{"compound": "bismuth pentafluoride", "space_group": "P4bm", "method": "HSE06", "calculated E_g [eV]": 2.93}
{"compound": "SbSeOF7", "space_group": "P-1", "method": "r2SCAN+D4", "calculated E_g [eV]": 4.42}
{"compound": "thulium oxyselenide", "space_group": "I4/mmm", "method": "HSE06", "remark": "4f levels left out", "calculated E_g [eV]": 2.85}
{"compound": "AcInSi", "space_group": "P-6m2", "method": "r2SCAN", "calculated E_g [eV]": 0.00}
{"compound": "Pb5SiC2", "space_group": "P3m1", "system": "+1.5% biaxial strain in the (0001) plane", "method": "LDA", "calculated E_g [eV]": 0.00}
{"compound": "Mg5Zn2S7", "space_group": "Immm", "method": "rSCAN", "calculated E_g [eV]": 1.34}
{"compound": "Rb2ZrBr2Cl4", "space_group": "I4/m", "method": "HSE06", "calculated E_g [eV]": 4.35, "observed": "Rb2ZrBr2Cl4 (alloy, Fm-3m): optical gap 3.78 eV (optical band gap)"}
{"compound": "NiSi3P4", "space_group": "I-42m", "system": "+1% biaxial strain in the (001) plane", "method": "r2SCAN", "calculated E_g [eV]": 0.40}
{"compound": "sodium hexafluorophosphate", "space_group": "P-31c", "method": "r2SCAN", "calculated E_g [eV]": 8.58}
{"compound": "NaAl5Ge", "space_group": "Amm2", "method": "r2SCAN+rVV10", "calculated E_g [eV]": 0.00}
{"compound": "MoWN2", "space_group": "P-6m2", "method": "PBEsol", "calculated E_g [eV]": 0.00}
{"compound": "CsCuSe", "space_group": "Cmcm", "method": "HSE06", "calculated E_g [eV]": 2.61}
{"compound": "KNi3As2", "space_group": "C2/m", "method": "r2SCAN", "calculated E_g [eV]": 0.00}
{"compound": "BF3", "space_group": "P41212", "method": "HSE06", "calculated E_g [eV]": 10.87}
{"compound": "Li5Nd4LuSe2S8", "space_group": "P-1", "method": "HSE06", "remark": "4f levels left out", "calculated E_g [eV]": 2.52}
{"compound": "indium(III) phosphide", "method": "GW (G0W0 from LDA)", "calculated E_g [eV]": 1.39, "observed": "band gap 1.35 eV (300 K)"}